Crystal, Space group, Case, Functional, Remark, Result, lab value
KMgBe₃F₉ (potassium magnesium beryllium fluoride), "R3, #146", -, DD-r²SCANH, -, calculated energy gap 14.60 eV, -
SrAlSiN₃, "P2₁, #4", -, HSE06, -, calculated smallest direct gap 4.76 eV, -
ω-titanium, -, -, PBEsol, -, cell length a 4.514 angstrom; c lattice constant 2.800 angstrom; ρ_calc 4.825 g/cm^3; average nearest-neighbor distance 2.671 angstrom, "a = 4.627, c = 2.83 Å (polycrystal, X-ray diffraction); Ti (hexagonal, P63/mmc): density = 4.507 g/cm³ (298 K)"
δ-hafnium nitride, -, -, vdW-DF, -, average volume per atom 12.1 Å^3/atom, volume = 11.53 Å³/atom (diffraction)
SrAgGe (strontium silver germanide), "P6₃/mmc, #194", -, r2SCAN, -, ρ_calc 5.78 g/cm^3; E_coh per atom 3.31 eV atom⁻¹; electronic DOS g(EF) 0.54 per eV per atom, -
ZrTiS₆ (zirconium titanium sulfide), "Pm, #6", -, r²SCAN+rVV10, -, ΔHf -1.28 eV atom⁻¹, -
ceria (CeO2), Fm-3m, -, MS2, -, average volume per atom 13.2 Å^3/atom, "volume = 13.19 Å³/atom (295 K, diffraction)"
Sn₄S₅Se₃, "Pm, #6", "two-dimensional crystal, 2L", MACE-MPA-0+D3(BJ) (machine-learned potential), -, cleavage energy 0.36 J/m^2, -
KBiFe₂O₅ (potassium bismuth iron oxide), "P4/mmm, #123", -, r²SCAN+rVV10, -, calculated energy gap 1.67 eV, KBiFe2O5 (phase not stated): band gap = 1.6 eV
Rb₂Zn₁₀P₃I₁₃, "Cm, #8", -, r²SCAN+rVV10, -, calculated energy gap 2.66 eV, -
Cs₂PdSb₂ (cesium palladium antimonide), "Cmcm, #63", -, HSEsol, -, calculated energy gap 1.20 eV, -
Al₄PAs₂Sb, "Amm2, #38", -, SevenNet-l3i5+D3(BJ) (machine-learned potential), -, G_VRH 27.75 GPa; VRH Young's modulus 72.80 GPa; Hill-averaged Poisson ratio 0.311; HV (empirical estimate) 4.191 GPa; aggregate compressional wave velocity VP 5.308 km/s; S-wave velocity of the polycrystalline material 2.778 km/s, -
SrCaTiO₄ (strontium calcium titanium oxide), "Ama2, #40", -, "G0W0 from r²SCAN, before the exciton", -, calculated G₀W₀ quasiparticle gap (excitonic effects neglected) 6.55 eV, -
chalcopyrite copper gallium sulfide, "I4̄2d, #122", -, PBEsol, -, C33 119.4 GPa; C44 52.41 GPa; Hill-averaged Poisson ratio 0.310; aggregate compressional wave velocity VP 5.550 km/s; S-wave velocity of the polycrystalline material 2.912 km/s; Debye temperature from elastic constants 368.0 K, Debye temperature = 356 K (limit T to 0 K)
CeCo₅P₃ (cerium cobalt phosphide), "Cmcm, #63", -, PBE, -, ΔHf -0.81 eV atom⁻¹, -
antifluorite lithium sulfide, "Fm3̄m, #225", -3% [111] uniaxial strain, PBEsol, doubtful, average volume per atom 14.8 Å^3/atom, unstrained Li2S (Fm-3m): volume = 15.62 Å³/atom (diffraction)
Rh₂SbTe₂, "R3m, #160", -, r²SCAN+rVV10, -, magnetic moment 0.00 μB per atom, -
Li4BeN2, Immm, -, r2SCAN, -, ρ_calc 1.34 g/cm^3; E_coh per atom 3.46 eV atom⁻¹, -
Ge₂(OH)Br·H₂O, "Cm, #8", -, r²SCAN+rVV10, -, average volume per atom 15.8 Å^3/atom, -
Hf₂TiC₃ (hafnium titanium carbide), "P3̄m1, #164", -, r2SCAN, -, frequency of the lowest Γ-point optical mode (negative values denote imaginary frequencies) 120.5 cm-1, -
Lu₂ScOsC₄ (lutetium scandium osmium carbide), "Immm, #71", -, BEEF-vdW, -, ΔHf -0.33 eV atom⁻¹, -
NiCuBe₂ intermetallic, "Fm3̄m, #225", -, r2SCAN, -, r2SCAN resistivity of a square wire of width 8 nm at 300 K 12.2 micro-ohm cm, -
Pb2HfTiO6, Pmm2, -, SevenNet-l3i5 (machine-learned potential), without LO-TO splitting, highest-frequency Γ mode without LO–TO splitting 688 cm-1, -
CrTaO4, Pmn21, -, WC, -, maximum site-projected spin moment 2.814 μB, -
Mn2Fe2O5, Cmcm, -, r²SCAN+U, -, average volume per atom 10.4 Å^3/atom, -
antiperovskite Ti₃AlC, -, -, LDA, -, ΔHf -0.66 eV atom⁻¹, -
SrMg₅As₄ (strontium magnesium arsenide), "P2/m, #10", -, HSE06, -, calculated energy gap 1.60 eV, -
griceite (lithium fluoride), -, -, r²SCAN+rVV10, -, ρ_calc 2.75 g/cm^3; energy relative to competing phases -767 meV/atom; E_coh per atom 4.46 eV atom⁻¹, "density = 2.6 g/cm³ (rock-salt), cohesive energy = 4.42 eV per atom (NaCl type)"
fluorite-type PtGa₂, "Fm3̄m, #225", -1% biaxial strain parallel to (110), PET-OMAD-S (machine-learned potential), -, "E_strain 1.597 meV/atom; average in-plane normal stress (+ tensile, − compressive) -1.498 GPa", -
orthorhombic silver aluminate, -, +1.2% biaxial strain parallel to (010), HSE06@PBE, -, calculated energy gap 2.38 eV, unstrained AgAlO2 (Pna21): band gap = 2.83 eV
barium-I, -, 4.5 GPa, PBEsol, -, Fermi-surface average of vF 4.678 10⁵ m/s; intraband plasma frequency ωp (isotropic average) 4.253 eV; orientation-averaged ρλ product 14.79 10⁻¹⁶ Ω m², -
Ni₄P (nickel phosphide), "Cmcm, #63", -, PBE, -, average volume per atom 11.1 Å^3/atom, -